We ran r2SCAN+D3(BJ) on Bi1 Ga1 O2 S1 (No. 99) and found that its static dielectric constant is 28. We ran DFT-PBEsol on ordered ZnHf0.5Zr0.5N2 (No. 10) and found that its static dielectric constant is 80. We ran DFT (r2SCAN) on Ca6 Ga1 N5 (No. 193) and found that its static dielectric constant is 14. When orthorhombic lithium copper vanadate is calculated with r2SCAN and HSE06, the static dielectric constant is 12. In the lab, it shows a static permittivity of 7.4 (single crystal, along a, 2 K, linear background of quasi-static polarisation loops). When Cr1 F6 Zn2 (No. 14) is calculated with r2SCAN+U and HSE06, the static dielectric constant is 6. We ran r2SCAN and HSE06 on Au1 F6 Rh1 (No. 148) and found that its static dielectric constant is 11. When Br3 I1 Pt1 (No. 12) is calculated with r2SCAN+D3(BJ) (remark: doubtful), the static dielectric constant is 13. When Ga1 Gd2 O6 Sc1 (No. 14) is calculated with hybrid DFT (HSE06), the static dielectric constant is 22. We ran r2SCAN and HSE06 on Sr3IrO6 (P21/c) and found that its static dielectric constant is 16. We ran DFT-PBEsol on potassium sodium hexafluorosilicate (No. 149) and found that its static dielectric constant is 6. We ran r2SCAN+U and HSE06 on Cr1 Mn1 O12 P3 Ti1 (No. 161) and found that its static dielectric constant is 10. We ran DFT (r2SCAN) on ordered Mg0.5Hg0.5S (No. 26) and found that its static dielectric constant is 11. When yttrium scandate (No. 194) is calculated with DFT (r2SCAN), the static dielectric constant is 20. Experiment gives YScO3 (amorphous) a static permittivity of 17 (film). We ran r2SCAN and r2SCAN+rVV10 on sodium tetrahydroxyborate (No. 14) and found that its static dielectric constant is 5. We ran DFT-PBEsol on As1 B4 P2 Sb1 (No. 115) (remark: doubtful) and found that its static dielectric constant is 11. We ran DFT (r2SCAN) on C2 Cs1 O2 (No. 12) (under uniaxial strain of +2.4% in the [010] direction) and found that its static dielectric constant is 6. When Al2 As4 Ba2 Sr1 (No. 12) is calculated with r2SCAN and r2SCAN+rVV10, the static dielectric constant is 17. When ordered Ga0.75Al0.25P (No. 121) is calculated with DFT (r2SCAN), the static dielectric constant is 11. We ran DFT (r2SCAN) on ordered Ba0.5Sr0.5O2 (No. 47) (1/1 superlattice) and found that its static dielectric constant is 11. We ran r2SCAN+U and PBEsol+U on inverse spinel cobalt gallate (No. 74) and found that its static dielectric constant is 11. Measurements on CoGa2O4 (spinel, Fd-3m) find a static permittivity of 9.2. When O12 Te3 W1 (No. 3) is calculated with DFT (r2SCAN), the static dielectric constant is 10. When Sr2TlInBr5Cl (P1) is calculated with DFT-PBEsol, the static dielectric constant is 10. When cubic diamond (carbon) (under uniaxial strain of +2.4% in the [111] direction) is calculated with r2SCAN+D4, the static dielectric constant is 6. In the lab, unstrained C (cubic, Fd-3m) shows a static permittivity of 5.7. We ran r2SCAN+U and HSE06 on usovite-type Ba2CaCuCr2F14 and found that its static dielectric constant is 8.